Crystal	Symmetry	Case	Theory	Remark	Result	observed
tetragonal Mg3NiPt2Sn3	I-4m2	-	LDA	-	volumetric mass density 8.39 g/cc; electronic density of states at the Fermi level N(E_F) 0.44 per eV per atom	-
TmRu2Al	Fm-3m	-	PBEsol	-	volumetric mass density 10.69 g/cc; electronic density of states at the Fermi level N(E_F) 0.92 per eV per atom	-
ScBr3	Pm-3m	-	AM05	doubtful	hole effective mass (harmonic mean over directions) 1.291 m0	-
La4PtIn2Ge3	Immm	-	PBE	-	volumetric mass density 7.56 g/cc; formation energy with respect to competing phases 31 meV atom⁻¹; energy of cohesion 4.65 eV per atom; electronic density of states at the Fermi level N(E_F) 0.85 per eV per atom	-
MgO	-	-2.4% biaxial strain parallel to (001)	PBEsol	-	volumetric mass density 3.690 g/cc; average nearest-neighbor distance ⟨d_NN⟩ 2.058 Å; shortest Mg–neighbor distance in the first coordination shell 2.058 Å; distance from Mg to its farthest first-shell neighbor 2.142 Å; perpendicular strain ε_⊥ along the (001) normal 1.590 %	unstrained MgO (magnesia, Fm-3m): density = 3.58 g/cm³
Cu3Au-type Ir3Ta	-	-	LDA	-	electronic density of states near the Fermi level (within about 0.2 eV) 0.361 states/eV per atom; mean Fermi velocity ⟨v_F⟩ 6.238 10⁵ m/s	-
gamma-AlTi	P4/mmm	-	PBEsol	-	softest optical mode frequency at q = 0 (negative if unstable) 271.6 1/cm; ab-plane electron-phonon resistivity at 300 K 16.65 μΩ cm; e-ph resistivity at 300 K (I ∥ c) 30.89 μΩ cm; electron-phonon interaction constant lambda 0.435; electron mean free path at 300 K 5.133 nm	AlTi (phase not stated): resistivity = 48.5 μΩ cm (fused sample)
dolomite-type B2BaO6Ti	-	-	r2SCAN+rVV10	-	volumetric mass density 4.24 g/cc; formation energy with respect to competing phases 7 meV atom⁻¹; energy of cohesion 6.78 eV per atom	-
trigonal In2O6U	P-31m	-	r2SCAN	-	atomic volume 13.1 A^3/atom	-
In2Si2O7	C2/m	-	PBEsol	-	volumetric mass density 4.981 g/cc; average nearest-neighbor distance ⟨d_NN⟩ 1.724 Å; lattice constant a 6.634 Å; b-axis length 8.659 Å; lattice parameter c 4.731 Å; lattice parameter β (conventional cell) 102.6 deg	density = 5112 kg/m³, a = 6.626, b = 8.604, c = 4.707 Å (single crystal, 300 K, single-crystal X-ray diffraction, on the paper's own axes)
beta-brass (CuZn)	Pm-3m	-	PBE	-	atomic volume 13.1 A^3/atom	volume = 12.77 Å³/atom (diffraction)
rhombohedral GeNi4Si3	R3	-	PBE	-	electronic density of states near the Fermi level (within about 0.2 eV) 0.361 states/eV per atom	-
hexagonal close-packed La	-	-	PET-OMat-S (machine-learned potential)	-	atomic volume 37.6 A^3/atom	La (Fm-3m): volume = 37.13 Å³/atom (diffraction)
monoclinic F3Mn	C2/c	transition: Curie	PBE+U linear response, Monte Carlo	-	Curie point from linear-response theory 157 K	-
hexagonal Cr2Ge2HfTi	P-62m	-	r2SCAN	-	E_f -0.46 eV per atom	-
Pt7Li	Fm-3m	-	PBEsol	doubtful	electron-phonon interaction constant lambda 0.416	-